Simulation summary

[r2SCAN] VNa5O4F2 (P2_1, no. 4): crystal density = 2.58 g/cm³, atomization energy per atom = 4.44 eV/atom
[r2SCAN] TcBe2N3 (P6_3/mmc, no. 194): theoretical direct gap E_g^dir = 1.87 eV
[PBE] InGaAs2 (P-4m2), on the lattice of InGaP2: theoretical minimum direct band gap = 0.515 eV; vs experimental value: unstrained Ga0.5In0.5As (alloy, F-43m): band gap 0.81 eV
[r²SCAN+rVV10] CdCs2IBr3 (P4/nmm, no. 129): formation energy per atom = -1.6 eV/atom
[r2SCAN] In2La (Imma, no. 74): crystal density = 7.17 g/cm³, energy above the lowest-energy combination of other phases = -18 meV atom⁻¹, atomization energy per atom = 3.58 eV/atom, DOS at the Fermi level = 0.43 per eV per atom
[LDA] KCu2Se2 (I4/mmm): V/N = 20 Å³ per atom; vs experimental value: KCu2Se2 (Fmmm): volume 21.91 Å³/atom (diffraction)
[r2SCAN] In4Tl2Ho (Cmmm, no. 65): crystal density = 9.25 g/cm³, energy above the lowest-energy combination of other phases = 24 meV atom⁻¹, DOS at the Fermi level = 0.41 per eV per atom
[r²SCAN+rVV10] Na4SrP2 (R-3m): theoretical Kane parameter E_p for the transition across the lowest direct bandgap = 3.36 eV